According to HSE03, a sheet of Sb2SSe2 (two layers, parallel, Se over S) has a theoretical electronic band gap of 0.60 eV.

According to DFT-HSE06, C8H3B2Br4MnO3 (P-1) has a theoretical electronic band gap of 3.89 eV.

At the r2SCAN+U level, LiBaCeCl6 (P-31c) shows a theoretical electronic band gap of 2.16 eV.

At the HISS level, ordered GeS0.5Te1.5 (Cm) shows a theoretical electronic band gap of 0.88 eV.

At the DFT-r2SCAN level, SrReO4 (I41/a) shows a theoretical electronic band gap of 0.76 eV.

At the DFT-PBEsol level, SrFe2O6 (P63/mcm) (cell parameters taken from SrRu2O6) (remark: doubtful: the gap is so narrow that the bands may be crossed or inverted) shows a theoretical electronic band gap of 0.13 eV.

According to DFT-r2SCAN, Cd4SiS6 (Cc) has a theoretical electronic band gap of 1.97 eV. Experiment gives it a band gap of 2.75 eV (monoclinic).

At the DFT-HSE06 level, CoHfF6 (R-3) shows a theoretical electronic band gap of 5.21 eV.

At the DFT-PBEsol level, Al2BP2As (I-4m2) ((001) in-plane biaxial strain of -2.4%) shows a theoretical electronic band gap of 0.55 eV.

At the DFT-r2SCAN level, MgTiTa (P4/nmm) shows a theoretical electronic band gap of 0.00 eV.

At the DFT-PBEsol level, Mg5ZnO6 (P4/mmm) (under an applied pressure of 6 GPa) shows a theoretical electronic band gap of 2.94 eV.

According to HISS, Co2Au5Si (Pbam) has a theoretical electronic band gap of 0.00 eV.

At the r2SCAN+U level, CaCoRuO6 (P312) shows a theoretical electronic band gap of 0.25 eV.

At the r2SCAN-L level, NbIrCu4 (F-43m) shows a theoretical electronic band gap of 0.00 eV.

According to DFT-r2SCAN, Sr3Pr4O9 (P-3m1) (remark: 4f levels left out) has a theoretical electronic band gap of 4.15 eV.

At the evGW0 level, ordered Hf0.5Zr0.5O2 (P-1) shows a theoretical electronic band gap of 6.04 eV.

According to DFT-HSE06, BaMgZnS3 (Cmcm) has a theoretical electronic band gap of 3.16 eV.

According to DFT-HSE06, Sr3P14 (P21/c) has a theoretical electronic band gap of 2.54 eV.

According to DFT-r2SCAN, Sr2MgCu3As4 (P-4m2) has a theoretical electronic band gap of 0.00 eV.

At the DFT-r2SCAN level, NiRh2 (Cmcm) shows a theoretical electronic band gap of 0.00 eV.

At the DD-r2SCANH with spin-orbit coupling level, BaAg2SiS4 (I222) shows a theoretical electronic band gap of 2.43 eV. When BaAg2SiS4 (tetragonal, I-42m) is measured, the band gap is 2.2 eV.

At the DFT-PBEsol level, Ca4Pb2Bi (I-42d) shows a theoretical electronic band gap of 0.00 eV.

At the DFT-HSE06 level, BaSnGe (P63/mmc) shows a theoretical electronic band gap of 0.00 eV.

At the DFT-r2SCAN level, ordered In0.2Al0.8N (Imm2) shows a theoretical electronic band gap of 2.68 eV. Experimentally, In0.2Al0.8N (alloy, P63mc) has a band gap of 4.44 eV (film, in the basal plane, 300 K, spectroscopic ellipsometry).